a calculation of effective masses (r2SCAN on HSE06's structure, without spin-orbit coupling) run on ordered InGe0.5Si0.5O3 in #149 finished: distance from the holes' edge to the other spin's = 0.00 eV
r2SCAN meta-GGA run on LaAuGe in #186 finished: energy of formation = -0.97 eV/atom
GFN1-xTB (tight binding) run on rock-salt TiN in Fm-3m, +0.5% biaxial strain in the (110) plane finished: volume = 9.2 Å³/atom; vs measured: unstrained TiN (Fm-3m): volume = 9.51 Å³/atom (diffraction)
DFT (PBEsol) run on cubic K3Sb (remark: doubtful) finished: mean electronic relative permittivity = 7.295, long-wavelength refractive index (mean over directions) = 2.701
PBE+D3(BJ) run on 2H-SnS2, -0.75% (0001) biaxial strain (remark: doubtful) finished: hole mass (harmonic mean over directions) = 0.944 m_e
WC run on Si-II finished: density of states within about 0.2 eV of the Fermi level = 0.354 states/eV per atom, mean Fermi velocity = 12.54 10⁵ m/s
AM05 run on Na4H3Cl in #221 finished: mean electron mass = 0.48 m_e
DFT (PBEsol) run on In2ScN3 in #164 (remark: doubtful) finished: mean electronic relative permittivity = 9.598, long-wavelength refractive index (mean over directions) = 3.098